Calculated properties

PbYInCl6 (P-31c)
functional: r2SCAN shifted to the HSE06 gap+SOC
onset of direct absorption at 1 per μm: 3.63 eV
calculated onset above band gap: 0.05 eV
onset of direct absorption at 10 per μm: 3.76 eV
direct absorption at 589 nm: 0.00 per μm
efficiency of an ideal solar cell 0.5 μm thick by direct absorption: 0.8 %

Sr2MnReN4 (Pmmn)
functional: r²SCAN
quadrupole coupling size (Mn): 9.67 MHz
highest NQR line (Mn): 2.65 MHz
field gradient Vzz (Re): -12.4 ×10²¹ V/m²
field gradient's asymmetry (Re): 0.99
quadrupole coupling size (Re): 581 MHz
highest NQR line (Re): 154 MHz

C13H13AgN4O4S (P-1, #2)
functional: r2SCAN+rVV10
electrons per atom (filled shells, N 2p): 3.1
band centre from the valence band top (filled shells, N 2p): -6.05 eV
electrons per atom (filled shells, H 1s): 0.6
band centre from the valence band top (filled shells, H 1s): -6.30 eV
electrons per atom (filled shells, S 3p): 3.8
band centre from the valence band top (filled shells, S 3p): -3.67 eV

sodium tellurate dihydrate (C2/c)
functional: HSE
calculated band gap: 4.92 eV

Ta<sub>3</sub>Ti<sub>5</sub> (P4/mmm)
functional: PET-MAD-S 1.6 (machine-learned potential)
lowest optical phonon at the zone centre (negative if imaginary): 50.91 cm⁻¹

Mg<sub>2</sub>PdO<sub>4</sub> (Cmmm)
functional: r²SCAN
energy of formation: -1.95 eV per atom

Ruddlesden–Popper Cs<sub>3</sub>Cd<sub>2</sub>Cl<sub>7</sub>
functional: r2SCAN+rVV10
mean Bader basin volume (Cs): 37.5 Å³
mean Bader basin volume (Cd): 15.4 Å³
mean Bader basin volume (Cl): 31.3 Å³

Ca2Ag3In2 (C2/m)
functional: r²SCAN
bulk modulus: 52 GPa

BaSrYBiO6 (F-43m)
functional: r²SCAN
field gradient Vzz (Ba): 0.00 ×10²¹ V/m²
field gradient Vzz (Sr): 0.00 ×10²¹ V/m²
field gradient Vzz (Y): 0.00 ×10²¹ V/m²
field gradient Vzz (Bi): 0.00 ×10²¹ V/m²
field gradient Vzz (O): 6.81 ×10²¹ V/m²
field gradient's asymmetry (O): 0.20

C<sub>10</sub>H<sub>10</sub>AgF<sub>6</sub>N<sub>4</sub>PS (P2<sub>1</sub>2<sub>1</sub>2)
functional: r2SCAN+rVV10
electrons per atom (filled shells, F 2p): 5.6
band centre from the valence band top (filled shells, F 2p): -5.17 eV

CaRu<sub>2</sub>As<sub>2</sub> (I4/mmm)
functional: r2SCAN+rVV10
energy of formation: -0.73 eV per atom

Mo<sub>3</sub>Cr<sub>2</sub>MnB<sub>4</sub>(010) (Amm2), outermost layer a half layer of Cr, subsurface Mo
functional: r²SCAN
outer atoms move out from slab middle (Cr): 0.06 Å

Ba<sub>0.5</sub>Ca<sub>0.5</sub>SnO<sub>3</sub>/SrHfO<sub>3</sub> heterojunction on PrScO<sub>3</sub>(001)
functional: a dielectric-dependent hybrid+SOC
hole barrier from the first layer into the second: -0.261 eV
calculated first layer's gap: 4.037 eV
calculated second layer's gap: 6.371 eV

NiAs-type RhBi (P6<sub>3</sub>/mmc)
functional: HSE
volume: 20.6 Å³ per atom
lab value: volume 20.55 Å³/atom (diffraction)

CaIrP, (100)-oriented slab, about 8 Å thick (on the ordered crystal's own axes)
functional: MS0
density of states within about 0.2 eV of the Fermi level: 0.426 states/eV per atom

copper germanium sulfide (Imm2), Al substitutional on Ge, in the growth that favours it most
functional: r2SCAN with HSE06 band edges
formation energy with Fermi level in mid gap: 0.40 eV

KGdSe<sub>4</sub> (P4/nbm), 155Gd Mössbauer effect
functional: r2SCAN+rVV10
isomer shift against a source in SmPd3 (Gd): 0.58 mm/s
quadrupole coupling (Gd): 1.25 mm/s
field gradient Vzz (Gd): 2.85 ×10²¹ V/m²
field gradient's asymmetry (Gd): 0.00

CaRhCu (Pnma)
functional: r2SCAN+rVV10
shear modulus: 28 GPa
Young's modulus: 77 GPa

Y<sub>6</sub>NbO<sub>12</sub> (R-3)
functional: r²SCAN
bulk modulus: 162 GPa

MnAl2I4Br4 (C2/m)
functional: r2SCAN+U+rVV10
net moment: 0.00 μB per atom

MgNiSn<sub>2</sub> (Cmmm)
functional: r²SCAN
resistivity times mean free path along worst axis: 27.6 ×10⁻¹⁶ Ω m²

MgRh3Ge2 (Pnma), (001) surface
functional: r²SCAN
remark: on (001), O next to Mg, H to Rh
barrier to splitting adsorbed H2O in r2SCAN: 0.62 eV
transition-state energy for splitting H2O in r2SCAN: -0.14 eV
energy of H2O's fragments side by side in r2SCAN: -1.43 eV

NdRbTe2 (R-3m), free carriers (electrons)
functional: HSE
Seebeck coefficient at 900 K (doping 1e+18 per cm³): -673 μV/K
Seebeck coefficient at 900 K (doping 1e+19 per cm³): -475 μV/K
Seebeck coefficient at 900 K (doping 1e+20 per cm³): -281 μV/K
Seebeck coefficient at 900 K (doping 1e+21 per cm³): -114 μV/K

ordered Hg<sub>0.25</sub>Zn<sub>0.75</sub>S (Pmn2<sub>1</sub>)
functional: r2SCAN+SOC
undoped Seebeck coefficient (900 K): -687 μV/K